Computed values

r2SCAN meta-GGA gives Ca1 Cd1 Pb1 (P-62m) a shear modulus of 24.6 GPa, a Young's modulus of 61.9 GPa, a Poisson ratio of 0.26, a density of 7.17 g/cm³, a hydrostatic bulk modulus of 43.2 GPa and a universal anisotropy index of 0.11.

r2SCAN meta-GGA predicts that Al1 Ca1 Ir1 (Pbcm) has a formation energy of -0.72 eV per atom.

r2SCAN meta-GGA predicts that Nb2FeRu5B2 (P4/mbm) has a resistivity times mean free path along worst axis of 31.1 ×10⁻¹⁶ Ω m².

r2SCAN meta-GGA gives C in an interstitial position in melt-quenched amorphous La40O60 (mean over sites, Fermi level at the valence band's top, against graphite) (remark: the same calculation in HSE06 failed its lab check; a learned potential made the glass) a formation energy (charge +4) of -6.28 eV, a formation energy (charge +3) of -3.40 eV, a formation energy (charge +2) of -1.97 eV, a formation energy (charge +1) of 0.93 eV, a formation energy (charge 0) of 3.65 eV and a formation energy (charge -1) of 6.18 eV.

r²SCAN+rVV10 predicts that La2 Na3 Sc1 Se6 (C2/m) has an energy above hull of 24 meV/atom, a cohesive energy of 4.62 eV/atom and a density of 4.56 g/cm³.

r²SCAN with HSE06 band edges predicts that a K dopant on a Ba site in Ba2 La1 Nb1 O6 (C2/m) (in the growth that favours it most) (remark: further charges may be stable) has a formation energy with Fermi level in mid gap of -0.09 eV.

HSE06 hybrid DFT gives low-temperature libethenite (Cu2(PO4)(OH)) a sizes of the largest moments within atomic spheres (Cu) of 0.79 μB.

r2SCAN meta-GGA gives Ag1 Ba3 Ga2 (Cmmm) a calculated band gap of 0.00 eV.

Boltzmann equation in PET-MAD, on a structure that the potential relaxed and DFT didn't predicts that Li1 Lu1 P2 Zn1 (P3m1) (temperature: 300) has a mean lattice thermal conductivity at 300 K by the Boltzmann equation in a learned potential of 7.78 W/(m K), a lattice thermal conductivity in its best direction at 300 K by the Boltzmann equation in a learned potential of 8.41 W/(m K), a lattice thermal conductivity in its worst direction at 300 K by the Boltzmann equation in a learned potential of 6.53 W/(m K), a ratio of the best direction's lattice thermal conductivity to the worst's at 300 K by the Boltzmann equation in a learned potential of 1.29, a mean lattice thermal conductivity with one isotope of each element at 300 K by the Boltzmann equation in a learned potential of 7.84 W/(m K) and a mean width of the phonons, as a share of their frequency, at 300 K by the Boltzmann equation in a learned potential of 1.59 %.

DFT (PBEsol) gives Ti2Rh (I4/mmm) (-3% uniaxial strain along [001]) a density of states within about 0.2 eV of the Fermi level of 0.523 states/eV per atom, a mean Fermi velocity of 3.867 10⁵ m/s, an energy relative to the unstrained cell of 7.894 meV/atom and a uniaxial stress, positive in tension of -5.792 GPa.

r²SCAN+rVV10 gives a statistically disordered mixed crystal of Ca1.524Ba1.476SnO (Pm-3m) a mixing energy of 68.5 meV/atom, an interaction parameter of 0.457 eV per shared site, a density of 4.87 g/cm³ and a volume above Vegard's law of 1.8 %.

B3LYP predicts that a neutral Ga vacancy in InGaAl2N4 (Amm2) (32-atom cell) (remark: doubtful) has a calculated widest gap near the Fermi level of 0.698 eV and a calculated gap between filled and empty levels of 0.698 eV.

HSE06 hybrid DFT gives the H–vacancy complex (H_i–V_O) in alpha-quartz SiO2 (remark: v_O–H_i(+3) is lower with its parts further apart; v_O–H_i(+3) may not be converged) a transition level above valence band (+3/+1) of 1.21 eV and a transition level below conduction band (+3/+1) of 6.57 eV.

r²SCAN+rVV10 shifted to the HSE06 gap gives Ba2Sn3Sb6 (Pnma) a refractive index at 589 nm (along a) of 4.68, a refractive index at 589 nm (along b) of 4.78 and a refractive index at 589 nm (along c) of 4.99.

r2SCAN meta-GGA gives SrTe (P63/mmc) (+2.4% uniaxial strain along [11-20]) a calculated smallest direct gap of 2.497 eV. When unstrained SrTe (Fm-3m) is measured, the smallest direct gap is 3.6 eV (optical spectroscopy).

r2SCAN meta-GGA gives rosiaite-type MnSb2O6 a shear modulus of 59 GPa and a Young's modulus of 155 GPa.

r2SCAN meta-GGA predicts that Al1 Fe1 Ga1 Ni1 (F-43m) has a mean Bader charge (Fe) of -0.78 e, a mean Bader charge (Ni) of -1.05 e, a mean Bader charge (Ga) of 0.05 e and a mean Bader charge (Al) of 1.77 e.

r2SCAN meta-GGA predicts that Ga8 Ir2 Mn1 (C2/m) has an elastic constant (C11) of 154 GPa, an elastic constant (C12) of 55.7 GPa, an elastic constant (C13) of 59.6 GPa, an elastic constant (C22) of 226 GPa, an elastic constant (C23) of -3.6 GPa and an elastic constant (C33) of 226 GPa.

r²SCAN+rVV10 predicts that hexagonal MoTe2(0001) covered by L12 NbRh3(111) has a shortest distance across of 2.58 Å and an interface dipole of 0.74 eV.

r²SCAN with HSE06 band edges predicts that H in an interstitial position in Ge1 N4 Si1 Zn2 (I-4) (in the growth that favours it most) has a formation energy with Fermi level at valence band top (charge +1) of -0.48 eV and a formation energy with Fermi level at valence band top (charge -1) of 6.12 eV.

HSE06 + SOC predicts that the Sn0.125Ge0.875/Ge0.65625Si0.34375 interface on a (001) Ge0.96875Sn0.03125 substrate has an electron barrier from the first layer into the second of -0.0389 eV, a hole barrier from the first layer into the second of 0.387 eV and a calculated second layer's gap of 0.653 eV.

r2SCAN meta-GGA predicts that Fe2 Zn5 (P3m1) has a largest atomic moment of 2.93 μB, a magnetisation of 0.62 T, a size of the spin polarisation at Fermi level of 5 % and a lead of parallel spins over the best other order of 30 meV per magnetic atom.

r2SCAN meta-GGA predicts that Co5 Fe1 (Cmmm) has a density of 8.86 g/cm³, a cohesive energy of 4.71 eV/atom and a states at Fermi level of 0.56 per eV per atom.

r²SCAN+rVV10 with HSE06 band edges gives the zircon-type HfSiO4(110)/tetragonal FeF2(101) heterojunction a valence offset (film less substrate) of -2.42 eV and a conduction offset (film less substrate) of 1.16 eV.

DFT (PBEsol) predicts that As2 Rh1 Ru1 Sr1 (I-4m2) has a volume of 19.4 Å³ per atom.

r²SCAN+U gives O8 P2 Sb1 V1 (P2_1/m) a sizes of spin moments (with spin-orbit coupling, V) of 1.55 μB.

mBEEF predicts that Cu1 Ni1 P2 (P-3m1) has a calculated band gap of 0.00 eV.

r²SCAN+rVV10 predicts that La1 Pd1 Sb1 (P6_3/mmc) has a formation energy of -1.26 eV per atom.

r2SCAN meta-GGA gives As2 Sr2 Zn1 (Cmc2_1) (remark: signs depend on the cell's orientation) a second-harmonic coefficient (d33) of -37.2 pm/V, a second-harmonic coefficient (d32) of 10.0 pm/V and a second-harmonic coefficient (d31) of -8.42 pm/V.

r²SCAN+rVV10 predicts that tetragonal BaS3(001) covered by hexagonal VB2(10-12) has a shortest distance across of 1.87 Å and an interface dipole of -0.881 eV.

r2SCAN meta-GGA gives Pd1 Sr3 Zn1 (P2_1/m) a mean Bader basin volume (Sr) of 27.8 Å³, a mean Bader basin volume (Pd) of 46.6 Å³ and a mean Bader basin volume (Zn) of 44.5 Å³.

r2SCAN meta-GGA gives Fe1 Ni1 Pd1 Pt1 (I-4m2) a density of 12.9 g/cm³.